Calculated properties

Q: What does r2SCAN give for monoclinic Rb₃IrF₇ (Cm, No. 8)?
A: The enthalpy of formation is -2.5 eV/atom.

Q: What does r2SCAN give for cubic NbMn₂ (Fd3̄m, No. 227)?
A: The enthalpy of formation is 0.0 eV/atom.
Experimentally, NbMn2 (P63/mmc) has a formation enthalpy of -45.2 kJ/mol, or -0.156 eV per atom (at 298 K, by drop calorimetry).

Q: What does PET-MAD-S 1.6 (machine-learned potential) give for MoPt4 (I4/mmm)?
A: The enthalpy of formation is -0.2 eV/atom.

Task: estimate the HSE06 result for monoclinic In₆PAs₂Sb₃ (Cm, No. 8).
Answer: enthalpy of formation -0.3 eV/atom

Task: estimate the r²SCAN+rVV10 result for monoclinic MnV₂S₆ (C2/m, No. 12).
Answer: enthalpy of formation -1.0 eV/atom

Task: estimate the r2SCAN result for Cu2BeSiSe4 (I-42m).
Answer: enthalpy of formation -0.5 eV/atom

Q: What does r²SCAN+rVV10 give for RuWO5 (Pnna)?
A: The enthalpy of formation is -1.8 eV/atom.

Task: estimate the PBEsol result for tetragonal Sc₂ZrCo₃ (P4/mmm, No. 123).
Answer: enthalpy of formation -0.4 eV/atom

Q: What does r2SCAN give for monoclinic TiV₂W₂ (P2₁/m, No. 11)?
A: The enthalpy of formation is 0.0 eV/atom.

Q: What does r2SCAN give for trigonal KCdTlCl₆ (P312, No. 149)?
A: The enthalpy of formation is -1.4 eV/atom.

Q: What does r²SCAN+U+rVV10 give for KCoMoCl6 (C2)?
A: The enthalpy of formation is -1.4 eV/atom.

Q: What does r²SCAN+rVV10 give for rhombohedral Mg₂BN₂F (R3̄m, No. 166)?
A: The enthalpy of formation is -1.8 eV/atom.

Q: What does r²SCAN+rVV10 give for monoclinic Na₃PmBi₂Te₆ (C2/m, No. 12)?
A: The enthalpy of formation is -0.9 eV/atom.

Task: estimate the TM result for monoclinic ZrCrV₄C₂ (C2/m, No. 12) ((2+2) SL) (remark: doubtful: it includes the strain energy of another functional's geometry).
Answer: enthalpy of formation -0.3 eV/atom

Q: What does r2SCAN give for hexagonal CeRhIn (P6̄2m, No. 189)?
A: The enthalpy of formation is -0.8 eV/atom.

Q: What does r²SCAN+rVV10 give for In(TeO3)F (P21/c)?
A: The enthalpy of formation is -1.8 eV/atom.